DFT results

We ran MS-B86bl on Ba₂IrO₄ in I4/mmm, no. 139 (-1% biaxial strain in the (001) plane) and found that its calculated bandgap is 0.00 eV. Experimentally, Ba2IrO4 (I4/mmm) has a band gap of 0.11 eV (film, 295 K, optical absorption edge). When Na₂O₂ in Cmce, no. 64 is calculated with HSE06 hybrid DFT, the calculated bandgap is 4.45 eV. When K2HgSnSSe3 in Cm is calculated with r2SCANh, the calculated bandgap is 1.45 eV. We ran LAK on LaBiIn₂O₆ in Pmn2₁, no. 31 and found that its calculated bandgap is 3.63 eV. We ran HSE06 hybrid DFT on La3YS4 in C2/m and found that its calculated bandgap is 0.00 eV. When Sr₃HfSnO₇ in I4mm, no. 107 (on the lattice of Ca3HfSnO7) is calculated with evGW0@r2SCAN, the calculated bandgap is 5.84 eV. When BaCa₂Zn₂MgCd in R3m, no. 160 is calculated with r2SCAN meta-GGA, the calculated bandgap is 0.00 eV. When ZnInAlTe₄ in I4̄, no. 82 is calculated with HSE06 hybrid DFT, the calculated bandgap is 1.90 eV. When K₂PbNpCl₈ in P2/m, no. 10 is calculated with HSE06 hybrid DFT, the calculated bandgap is 2.05 eV. We ran r2SCAN+rVV10 on C₆H₆BIO₂ in P1̄, no. 2 and found that its calculated bandgap is 3.51 eV. We ran HSE06 hybrid DFT on chalcopyrite ZnGeP₂ and found that its calculated bandgap is 1.94 eV. In experiments on it, the band gap is 2.2 eV. When ZrNbGe₂ in P6̄m2, no. 187 (at 5 GPa) is calculated with HSE12, the calculated bandgap is 0.00 eV. We ran HISS on δ-Er₂S₃ (on the r2SCAN structure) (remark: 4f levels left out) and found that its calculated bandgap is 2.72 eV. When it is measured, the band gap is 2.58 eV (monoclinic, single crystal). We ran DFT (PBEsol) on HT-TiPtGe in Pnma, no. 62 (+3% shear strain between [001] and [100]) and found that its calculated bandgap is 0.00 eV. We ran r2SCANh on ZrGeO₄ in Cmmm, no. 65 (+1.5% biaxial strain in the (001) plane, other dimensions held) and found that its calculated bandgap is 2.79 eV. We ran r2SCAN+SOC on a (110) slab of MgHfZrAg in P4mm, no. 99 (11.1 Å film) and found that its calculated bandgap is 0.00 eV.